Simulation summary

## SrCaF4 in I4_1/amd, T/K = 300
DFT-r2SCAN results
a-axis phonon thermal conductivity κ_ph: 4.7 W/(m·K)
lattice thermal conductivity along the b axis: 4.7 W/(m·K)
lattice thermal conductivity along the c axis: 4.9 W/(m·K)
measured: SrCaF4 (alloy, Fm-3m): thermal conductivity 3.38 W/(m K) (295 K)

## SnSiO3 in R-3, at 600 K
r2SCAN+rVV10 results
phonon thermal conductivity (κ_ph): 12 W/(m·K)
lattice thermal conductivity κ_pure of isotopically pure material: 13 W/(m·K)
lattice thermal conductivity κ_L for 100 nm grains: 6.1 W/(m·K)
phononic thermal diffusivity: 4.5 mm²/s
isochoric volumetric heat capacity: 2.76 MJ/(m³ K)
heat-capacity-weighted phonon–phonon linewidth in per cent of frequency: 2.3